compound; space group; case; functional; remark; result; lab value
NiAl(110)/SrSnO3(001); -; -; r2SCAN+rVV10; -; "shortest distance across 1.84 Å; interface dipole 1.16 eV"; -
Sc3TiO6; R-3; (0001) surface; r²SCAN; -; surface energy 1.3 J/m²; -
ScOs2; Fd-3m; -; HSE; -; "density of states within about 0.2 eV of the Fermi level 0.726 states/eV per atom; shear modulus (Hill average) 25.29 GPa; Young's modulus (Hill average) 73.47 GPa; elastic constant C11 258.1 GPa; elastic constant C12 257.5 GPa; elastic constant C44 82.91 GPa"; -
ScFe3Rh4; P4/mmm; -; r²SCAN; -; "reflectance (450 nm) 58 %; reflectance (550 nm) 60 %; reflectance (633 nm) 60 %; reflectance (650 nm) 60 %"; -
Hf5Sn3 on Si(100); -; -; r2SCAN with HSE06 band edges; this method failed its lab check; "electron barrier 0.29 eV; hole barrier 0.82 eV"; -
Te2SO4F6; P212121; -; r²SCAN; -; volume 15 Å³ per atom; -
La2AuSb; Cmcm; -; r2SCAN+rVV10; -; energy of formation -1.1 eV per atom; -
Im-3m Mo(110) on Pbca ZnAs(010); -; -; r2SCAN+rVV10; this method failed a lab check: work of separation; work of separation 2.75 J/m²; -
AgSnSi2Te6; C2/c; -; r2SCAN+rVV10; -; "field gradient Vzz (Ag) -12.3 ×10²¹ V/m²; field gradient's asymmetry (Ag) 0.16; field gradient Vzz (Sn) -2.52 ×10²¹ V/m²; field gradient's asymmetry (Sn) 0.21; field gradient Vzz (Si) -0.32 ×10²¹ V/m²; field gradient's asymmetry (Si) 0.84"; -
NaLiCaBr4; Pnma; -; PBEsol, at the ground state's structure; -; estimated depth of Ce³⁺'s 5d level below the conduction band 1.85 eV; -
BaAl4As2O12; I4/m; -; r²SCAN; -; "electrons per atom (filled shells, Ba 5p) 5.9; band centre from the valence band top (filled shells, Ba 5p) -10.54 eV; electrons per atom (filled shells, Al 3p) 0.7; band centre from the valence band top (filled shells, Al 3p) -4.03 eV; electrons per atom (filled shells, As 4s) 0.7; band centre from the valence band top (filled shells, As 4s) -9.46 eV"; -
Rb2BaMo2O8; R-3m; -; r²SCAN; -; energy of formation -2.5 eV per atom; -
Tl2SbSe; P4/mmm; -; r2SCAN+rVV10; -; bulk modulus 51 GPa; -
amorphous Si0.83Zr0.17O0.348N1.101; -; -; r2SCAN+rVV10; a learned potential made the glass; "density 3.418 g/cm³; Young's modulus 185.174 GPa; mean coordination of the cations 4.288; mean bond length 1.820 Å; formation energy -1.585 eV/atom"; -
ZnTe; F-43m; +2.4% uniaxial strain along [001], other dimensions held; GGA-PBEsol; -; "energy relative to the unstrained cell 2.653 meV/atom; uniaxial stress, positive in tension 1.686 GPa"; -
amorphous La18.18Hf18.18O63.64; -; F dopant on an O site (FO); HSE; "this method failed its lab check; a learned potential made the glass; the carrier often lies away from the defect"; "standard deviation over sites of the transition level above valence band (+1/0) 0.28 eV; standard deviation over sites of the transition level above valence band (0/-1) 0.21 eV; standard deviation over sites of the transition level above valence band (+1/-1) 0.11 eV"; -
Bi3B4Br5; P1; (101) surface; r2SCAN+rVV10; perhaps lowered by a distortion; surface energy 0.2 J/m²; -
Mn7SnN2; P4/mmm; -; r²SCAN; -; net moment 0.3 μB per atom; -
Sr2RhAuIn4; Amm2; -; r²SCAN; -; "states at the Fermi level per eV per atom of its element (Sr 4d) 0.35; states at the Fermi level per eV per atom of its element (Rh 4d) 0.47; states at the Fermi level per eV per atom of its element (Au 5d) 0.063; states at the Fermi level per eV per atom of its element (In 5s) 0.054; states at the Fermi level per eV per atom of its element (In 5p) 0.42"; -
CsTl2I3; P-3m1; -; WC; -; elastic Debye temperature 97.04 K; -
(401) Cu3Sb2Te3 surface; Pmmn; -; r²SCAN; -; surface energy 0.4 J/m²; -
Nb4AuC2S; P-6m2; -; r²SCAN; metallic, and in good metals electrons carry most of the heat; "electronic thermal conductivity by Wiedemann Franz at 300 K 16 W/(m K); bulk over shear modulus 2.09; longitudinal sound speed 6.08 km/s; transverse sound speed 3.29 km/s; mean sound speed 3.67 km/s; Debye temperature 449 K; minimum lattice thermal conductivity 1.2 W/(m K)"; -
SrAg2Sn2; P4/nmm; -; r²SCAN; -; states at the Fermi level 0.39 per eV per atom; -
hexagonal perovskite CsVCl3; -; -; MACE-MPA-0 (machine-learned potential); not the ground state; volume 28 Å³ per atom; volume = 26.79 Å³/atom (diffraction)
TiSnSe2; P63/mmc; -; HSE; -; sizes of the largest moments within atomic spheres (Ti) 0.56 μB; -
BeScAlTiO6; P21/c; -; HSE; -; theoretical band gap 4.5 eV; -
Ca2RuIrGaSi; Pmm2; +2.25% shear strain between [010] and [100]; r²SCAN; -; lowest optical phonon at the zone centre (negative if imaginary) 129.6 cm⁻¹; -
Sc3CoGa3Si2; P-62m; -; r²SCAN; -; "states at the Fermi level per eV per atom of its element (Sc 3d) 0.43; states at the Fermi level per eV per atom of its element (Co 3d) 0.39; states at the Fermi level per eV per atom of its element (Ga 4s) 0.011; states at the Fermi level per eV per atom of its element (Ga 4p) 0.11; states at the Fermi level per eV per atom of its element (Si 3p) 0.069"; -
Sr4Nb3O10; I4/mmm; -; r²SCAN; -; "shear modulus 78 GPa; Young's modulus 202 GPa"; -
Ba3WO6; C2/c; -; r2SCAN+U; -; energy of formation -2.9 eV per atom; -
Y2Co3Ni; R-3m; -; r²SCAN; -; "mean Bader basin volume (Y) 14.6 Å³; mean Bader basin volume (Co) 15.8 Å³; mean Bader basin volume (Ni) 16.5 Å³"; -
Mo2VSi2; P4/mbm; -; GGA-PBEsol; -; volume 14 Å³ per atom; -